Simulation summary

tetragonal TlAgI2 (No. 140) by r2SCAN+rVV10 (remark: without LO-TO splitting) → top zone-centre optical mode 133 cm-1
cubic perovskite AgMgF3 by HSE (remark: without LO-TO splitting) → top zone-centre optical mode 500 cm-1
tetragonal Ce3GeO8 (No. 121) by r²SCAN (remark: without LO-TO splitting) → top zone-centre optical mode 697 cm-1
tetragonal Li2SiN2 (No. 139) by PET-MAD-S 1.6 (machine-learned potential) (remark: without LO-TO splitting) → top zone-centre optical mode 1312 cm-1
Na2BaUOS4 (P4/m) by r²SCAN (remark: without LO-TO splitting) → top zone-centre optical mode 478 cm-1
LiCuZrS3 (Cmcm) by r2SCAN+rVV10 (remark: without LO-TO splitting) → top zone-centre optical mode 344 cm-1
antifluorite lithium oxide by GGA-PBEsol (remark: without LO-TO splitting) → top zone-centre optical mode 539 cm-1 [experimental value: highest zone-centre phonon 520 cm⁻¹ (antifluorite, powder, Raman spectroscopy)]
villiaumite (sodium fluoride), uniaxial [110] strain of -1% by GGA-PBEsol (remark: without LO-TO splitting) → top zone-centre optical mode 255 cm-1 [experimental value: unstrained NaF (Fm-3m): highest zone-centre phonon 250.5 cm⁻¹]
CaCuOS (Pmmm) by MACE-MPA-0 (machine-learned potential) (remark: without LO-TO splitting) → top zone-centre optical mode 424 cm-1
MoP (P-6m2) by GGA-PBE (remark: without LO-TO splitting) → top zone-centre optical mode 398 cm-1 [experimental value: highest zone-centre phonon 409 cm⁻¹ (single crystal, Raman at room temperature)]
tetragonal ordered Ga0.5Al0.5N (No. 123), uniaxial [001] strain of -1% by GGA-PBEsol (remark: without LO-TO splitting) → top zone-centre optical mode 662 cm-1
2H-silver gallium oxide by GGA-PBEsol (remark: without LO-TO splitting) → top zone-centre optical mode 684 cm-1 [experimental value: AgGaO2 (3-layer polytype, R-3m): highest zone-centre phonon 674 cm⁻¹ (powder, Raman)]
cubic Laves phase SrAl2 by GGA-PBEsol (remark: without LO-TO splitting) → top zone-centre optical mode 303 cm-1
trigonal BeZn2S2Se (No. 156), +3% (0001) biaxial strain by GGA-PBEsol (remark: without LO-TO splitting) → top zone-centre optical mode 579 cm-1
RuSe2 (Pnnm) by GGA-PBEsol (remark: without LO-TO splitting) → top zone-centre optical mode 289 cm-1
rhombohedral TaHfC2 (No. 166) by PET-OMAD-S (machine-learned potential) (remark: without LO-TO splitting) → top zone-centre optical mode 698 cm-1
c-boron nitride, uniaxial [110] strain of +3% by GGA-PBEsol (remark: without LO-TO splitting) → top zone-centre optical mode 1054 cm-1 [experimental value: unstrained BN (zinc blende, F-43m): highest zone-centre phonon 1055 cm⁻¹ (UV Raman)]
B2 cobalt aluminide (No. 221), uniaxial [110] strain of +1.5% by GGA-PBE (remark: without LO-TO splitting) → top zone-centre optical mode 338 cm-1
cubic silver hexachloroplatinate (Ag2PtCl6) (No. 225) by GGA-PBEsol (remark: without LO-TO splitting) → top zone-centre optical mode 379 cm-1
trigonal TaVN (No. 156) by r²SCAN (remark: without LO-TO splitting) → top zone-centre optical mode 573 cm-1
wurtzite zinc sulfide (No. 186), uniaxial [0001] strain of +0.5% by Stillinger-Weber (force field) (remark: without LO-TO splitting) → top zone-centre optical mode 473 cm-1 [experimental value: unstrained ZnS (F-43m): highest zone-centre phonon 278 cm⁻¹ (at 16 K, by Raman scattering)]
Pt2Si (I4/mmm) by GGA-PBEsol (remark: without LO-TO splitting) → top zone-centre optical mode 341 cm-1
Li2CaSiO4 (Cm) by r²SCAN (remark: without LO-TO splitting) → top zone-centre optical mode 947 cm-1
orthorhombic Si3O5F2 (No. 40) by r²SCAN (remark: without LO-TO splitting) → top zone-centre optical mode 1226 cm-1